Calculations on ScCu2Au8 (space group C2/m) with DFT (r2SCAN) yield a NN Cu–Au separation of 2.68 angstrom and a NN Sc–Au separation of 2.83 angstrom.
Calculations on ordered Ba₀.₅Sr₀.₅Mg (space group Cm, no. 8) with DFT (r2SCAN) yield an unscreened Drude plasma frequency ħω_p of 3.35 eV, a minimum unscreened plasma energy over polarizations of 2.87 eV, an energy of the lowest-lying plasmon of 8.31 eV, a localised surface plasmon Q factor (−ε1/ε2) for 633 nm light of 0.69, an opaque-surface solar absorptance α_sol of 35 % and a VLT (10 nm film) of 42 %.
With DFT (PBEsol), we obtain for a neutral Hf vacancy in HfMoCr₄ (space group F4̄3m, no. 216) (24-atom host supercell) a mean density of states in a window of roughly ±0.4 eV centred on EF of 0.844 states/eV per atom.
Calculations on rhombohedral YOF (space group R3̄m, no. 166) with hybrid DFT (HSE06) yield a calculated direct band gap of 6.64 eV. When it is measured, the band gap is 7.2 eV (powder).
Calculations on NiFeF₄ (space group Pnc2, no. 30) with hybrid DFT (HSE06) yield a calculated direct band gap of 3.72 eV.
With r2SCAN+rVV10, we obtain for BaAs (space group C2/m, no. 12) an occupation n_5p per Ba atom of 6.0, a mean energy of the filled barium 5p states measured from the valence band edge of -14.03 eV, an occupation n_4s per As atom of 1.8, a mean energy of the filled arsenic 4s states measured from the valence band edge of -10.34 eV, an occupation n_4p per As atom of 4.5 and a mean energy of the filled arsenic 4p states measured from the valence band edge of -2.40 eV.
Calculations on conduction-band electrons in BaSr₃Ti₄O₁₂ (space group I4mm, no. 107) with r2SCAN with spin–orbit coupling yield a thermopower at 300 K for a doping level of 1e+18 cm⁻³ of -519 μV K⁻¹, a thermopower at 300 K for a doping level of 1e+19 cm⁻³ of -323 μV K⁻¹, a thermopower at 300 K for a doping level of 1e+20 cm⁻³ of -149 μV K⁻¹ and a thermopower at 300 K for a doping level of 1e+21 cm⁻³ of -56 μV K⁻¹.
Calculations on Ba2CdAs2 (space group Cmc21) with r2SCAN and r2SCAN+rVV10 yield a refractive index for polarisation parallel to the a-axis of 3.106, a refractive index for light polarized along the b axis of 3.046 and a refractive index nc (E ∥ c) of 3.062.